DFT results

Crystal & Symmetry & System & Method & Remark & Result & measured \\
\hline
YSF & #187 & - & DFT-LDA & - & volume 15.9 Å³/atom & YSF (P63/mmc): volume 19.75 Å³/atom (diffraction) \\
TiSi$_{2}$ & #153 & substitutional Mg impurity at the Si site, 1/18 substitution & HSE12+SOC & - & electronic DOS in a window of about ±0.4 eV centered on the Fermi energy 0.326 states/eV per atom & - \\
Cu$_{4}$PtO$_{5}$ & #10 & - & r2SCAN meta-GGA & - & ratio of bulk to shear moduli (K/G) 5.16; compressional wave velocity 5.26 km s⁻¹; transverse speed of sound 2.07 km s⁻¹; mean sound speed 2.34 km s⁻¹; θ$_{Debye}$ 312 K; amorphous limit of the lattice thermal conductivity 1.0 W/(m K) & - \\
InGaZnO$_{4}$ & #10 & complex formed by a substitutional N impurity at the O site and a substitutional Mg impurity at the Zn site, ordered alloy & HSE06 hybrid DFT & - & metastable triple donor level (3+/2+) above E$_{v}$ 0.81 eV; metastable triple donor level (3+/2+) below E$_{c}$ 2.18 eV; metastable double donor level (2+/1+) above E$_{v}$ 1.12 eV; metastable double donor level (2+/1+) below E$_{c}$ 1.86 eV; metastable donor level (1+/0) above E$_{v}$ 0.61 eV; metastable donor level (1+/0) below E$_{c}$ 2.37 eV & - \\
Cd5S4Se & R3m & at 6 GPa & Stillinger-Weber (force field) & without LO-TO splitting & highest optical phonon frequency at Γ 407 1/cm & - \\
SrCaZnF$_{6}$ & #163 & - & r2SCAN meta-GGA & - & V$_{zz}$ at the F nucleus 4.81 ×10²¹ V/m²; η$_{Q}$(F) 0.49 & - \\
spinel Sn$_{3}$N$_{4}$ & - & at T = 600 K & r2SCAN meta-GGA & - & frequency below which phonons contribute 50% of κ$_{L}$ in 100 nm grains 92 1/cm; frequency below which phonons contribute 90% of κ$_{L}$ in 100 nm grains 232 1/cm & - \\
Ba$_{2}$LuO$_{4}$ & #139 & - & r2SCAN meta-GGA & - & g(E$_{F}$) 0.61 per eV per atom & - \\
Tl$_{2}$CdSnSe$_{4}$ & #121 & geometry optimized at the r²SCAN+rVV10 level & r2SCANh & - & calculated band gap 1.36 eV & band gap 1.39 eV (optical) \\
RbZnScCl$_{6}$ & #163 & - & r2SCAN+rVV10 & - & density of states effective mass for electrons 4.6 m_e; conduction band effective density of states N$_{c}$ at room temperature 2.5e+20 per cm³; spacing of the two lowest CBs 0.00 eV; hole effective mass 6.7 m_e; hole density-of-states effective mass 12 m_e; valence band effective density of states N$_{v}$ at room temperature 1e+21 per cm³ & - \\
VCu & #123 & - & HSE06 hybrid DFT & - & volume 12.4 Å³/atom & - \\
Na$_{3}$Sc$_{2}$PuS$_{6}$ & #12 & - & HSE06 hybrid DFT & - & calculated E$_{g}$^dir 2.40 eV & - \\